At the HSE06 level, Fr2Fe2Cl7 (space group Cm) shows a calculated band gap of 2.15 eV.

At the HSE06 level, SnCs2Ge3O9 (space group #176) shows a calculated band gap of 4.70 eV.

At the WC level, SnHf2Pb3O9 (space group #156) shows a calculated band gap of 3.01 eV.

At the GW (G0W0@HSE06) level, GaGe2Sb (space group #122) (start: HSE06) shows a calculated band gap of 0.43 eV.

According to sX-LDA, a (110) slab of In2AsBi (space group #122) (4.6 Å thick) has a calculated band gap of 1.37 eV.

At the HSE06 level, InP (space group #136) shows a calculated band gap of 1.55 eV. In the lab, InP (F-43m) shows a band gap of 1.35 eV (300 K).

At the HSE06 level, 1:2 ordered perovskite Ta2CoBa3O9 shows a calculated band gap of 3.70 eV.

At the SCAN+rVV10 level, Sn2Ba3Ge2 (space group #71) (using the Ba3Ga2Ge2 cell parameters) shows a calculated band gap of 0.00 eV.

According to BEEF-vdW, LuAsTe (space group #129) has a calculated band gap of 0.00 eV.

According to r2SCAN, VMnP2 (space group P-3m1) has a calculated band gap of 0.00 eV.

According to r²SCAN+U, MnNiLa2O6 (space group #12) has a calculated band gap of 1.73 eV. In experiments on MnNiLa2O6 (phase not stated), the band gap is 1.08 eV (direct).

At the HSE06 level, CaO3 (space group Aea2) shows a calculated band gap of 4.68 eV.

At the HSE06 level, VNbBr6 (space group #139) (remark: doubtful) shows a calculated band gap of 1.17 eV.

According to r2SCAN, Th2N2Po (space group #139) has a calculated band gap of 1.85 eV.

According to HSE06, ScTi3N4 (space group Pm-3m) (on the lattice of ScHf3N4) has a calculated band gap of 0.00 eV.

According to r²SCAN+rVV10, Pb5SrBr12 (space group #12) has a calculated band gap of 2.91 eV.

According to DD-RSH-CAM with spin-orbit coupling, RbPb2Br5 (space group I4/mcm) (on the r2SCAN+rVV10 structure) has a calculated band gap of 4.04 eV. In experiments on RbPb2Br5 (I4/mcm), the optical gap is 3.47 eV (polarized optical absorption edge).

According to MS1, β-Nb2C (space group #162) has a calculated band gap of 0.00 eV. Experiment gives NbC0.5 (alloy, orthorhombic) a band gap of 0 eV (a metal, no gap).

At the HSE06 level, MgScAlS4 (space group Imma) shows a calculated band gap of 2.09 eV.

According to HSE06, VMgP4O12 (space group #15) has a calculated band gap of 3.89 eV.

At the r2SCAN level, GaAlCu2Y (space group #107) (external pressure of 15 GPa) shows a calculated band gap of 0.00 eV.

At the HSE06 level, C5H5N5O5 (space group C2/c) shows a calculated band gap of 2.26 eV.

According to HSE06, Cd2PbSnSeTe3 (space group #6) has a calculated band gap of 1.16 eV.

At the r2SCAN level, SnHfIr2 (space group #194) shows a calculated band gap of 0.00 eV.